DFT results

amorphous Hf₁₂.₇Al₁₁.₆Si₁₀.₉O₆₄.₇ was studied in r²SCAN+rVV10 (remark: a learned potential made the glass), where its Cahill-Pohl minimum thermal conductivity at 300 K equals 1.0 W/(m·K), its high-temperature limit of the Cahill-Pohl minimum thermal conductivity equals 1.1 W/(m·K), its longitudinal acoustic velocity equals 5.29 km/s and its transverse acoustic velocity equals 2.85 km/s.
amorphous Si₂₆.₈Ca₁₂.₆O₄₉.₇N₁₀.₉ was studied in r²SCAN+rVV10 (remark: a learned potential made the glass; this method failed its lab check; its conductivities tend to be low), where its κ_AF at 100 K equals 0.443 W/(m·K), its κ_AF at 150 K equals 0.614 W/(m·K), its κ_AF at 200 K equals 0.730 W/(m·K), its κ_AF at 250 K equals 0.811 W/(m·K), its κ_AF at 400 K equals 0.951 W/(m·K) and its κ_AF at 500 K equals 1.00 W/(m·K).
Rh₆HfSc₅ (space group Cmmm) was studied in r2SCAN, where its ε_2^inter(3 eV) equals 6.5 and its ε_2^inter(5 eV) equals 14.
Ca₅Sr₄Ba₃ (space group P1̄) was studied in r2SCAN, where its C24 equals 0.5 GPa, its C25 equals -1.0 GPa, its C26 equals -1.2 GPa, its C34 equals -1.0 GPa, its C35 equals 0.2 GPa and its C36 equals 0.5 GPa.
Within r²SCAN+U, Fe₂LaSrO₆ (space group R32) is found to have a site-projected magnetic moment of Fe of 3.76 Bohr magnetons.
Within r2SCAN, VBa₂Se₃F₂ (space group Pnma) is found to have a V–Se nearest-neighbor distance of 2.30 Å and a Ba–F nearest-neighbor distance of 2.66 Å.
SnIrRuMn (space group F4̄3m) was studied in r2SCAN, where its theoretical energy gap equals 0.00 eV.
Na₃B₃O₇H₂ (space group Pnma) was studied in r2SCAN, where its √⟨u²⟩ per Cartesian component for Na at 0 K equals 0.065 Å, its √⟨u²⟩ per Cartesian component for H at 0 K equals 0.123 Å, its √⟨u²⟩ per Cartesian component for B at 0 K equals 0.055 Å and its √⟨u²⟩ per Cartesian component for O at 0 K equals 0.061 Å.
The (110) surface of TiO2 (space group C2/m) (on: anion) was studied in r²SCAN+U, where its anion-site hydrogen adsorption energy ΔE_ads equals 0.05 eV.
Within r2SCAN, ZnHgS₂ (space group Cm) is found to have an ε(0) of 14.4.
o-MnLuO₃ was studied in r²SCAN+U, where its c_V(298 K) equals 0.352 J/(g K).
IrLa₂Si₃ (space group Fmmm) was studied in r2SCAN, where its σ_abs/V for a small spherical nanoparticle in water at λ = 400–700 nm equals 12 μm²/μm³ and its σ_abs/V for a small spherical nanoparticle in water at λ = 700–1350 nm equals 5.9 μm²/μm³.
CrPSeS3 (space group C2/m) (at 300 K) was studied in r²SCAN+rVV10, where its κ_L ∥ a (within one 100 nm grain) equals 7.0 W/(m·K), its κ_L ∥ b (within one 100 nm grain) equals 5.5 W/(m·K) and its c-axis κ_ph within one 100 nm crystallite equals 0.82 W/(m·K).
Within r2SCAN, Al₇AgCa₂ (space group P4mm) is found to have a V_zz at the Ag nucleus of -6.78 ×10²¹ V/m² and an EFG asymmetry parameter η at the Ag site of 0.00.
Within r2SCAN, Ni₆NbSb (space group Pmm2) is found to have a volume per atom of 12.3 Å3/atom.
Within r2SCAN, VAg₂₄Sb₇S₃₂(100) surface (space group Cm) is found to have a surface energy per unit area of 0.19 J/m^2.
Within r2SCAN, HfZrRu2Bi2 (space group P-4m2) is found to have a lowest optical-branch frequency at the BZ center (negative for an imaginary mode) of 67.99 cm-1.
In experiments on GaMnCo2 (Fm-3m), the highest zone-centre phonon is 260 cm⁻¹ (film, room-temperature infrared reflectance and transmittance). Within r2SCAN, Heusler GaMnCo₂ (space group Fm3̄m) (ε_biax = +1% in the (111) plane) (remark: without LO-TO splitting) is found to have a highest-frequency Γ mode without LO–TO splitting of 278 cm-1.
Within r2SCAN, Mg₅CaAs₄ (space group P3̄m1) is found to have an elastic constant C13 of 27.23 GPa, an elastic constant C33 of 99.88 GPa, an elastic constant C44 of 32.31 GPa, a ν_H of 0.265, a longitudinal sound speed in the polycrystalline material of 5.381 km/s and an isotropic aggregate V_S of 3.043 km/s.
SnSi2 (space group I41/amd) (-1.5% biaxial strain in the (001) plane) was studied in PBEsol, where its lowest optical-branch frequency at the BZ center (negative for an imaginary mode) equals 64.96 cm-1, its direction-averaged lattice contribution to the thermal conductivity at 300 K equals 37.29 W/(m·K), its in-plane (⊥ c) lattice thermal conductivity at 300 K equals 41.85 W/(m·K), its lattice thermal conductivity κ_L along c at 300 K equals 28.19 W/(m·K) and its lattice thermal conductivity (κ_xx + κ_yy + κ_zz)/3 at 300 K with one isotope per element equals 41.58 W/(m·K).
Within r2SCAN, Ir₂RuCa₄ (space group C2/m) is found to have a real part of the dielectric constant at a wavelength of 633 nm of 5.1 and an ε_2 at 633 nm of 16.
Within r²SCAN+rVV10, Rb2PaU2S6 (space group C2/m) is found to have a μ_0M_s of 0.24 T.
In4IBrCl2 (space group P2/m) was studied in r²SCAN+rVV10, where its formation energy relative to the convex hull equals 74 meV atom⁻¹, its atomization energy per atom equals 2.77 eV atom⁻¹, its density ρ equals 4.92 g/cm3 and its formation energy E_f calculated with spin–orbit coupling (SOC) equals -0.737 eV atom⁻¹.
HfNbMoAl (space group F-43m) was studied in r2SCAN, where its real part of the dielectric constant at a wavelength of 633 nm equals 4.0 and its ε_2 at 633 nm equals 19.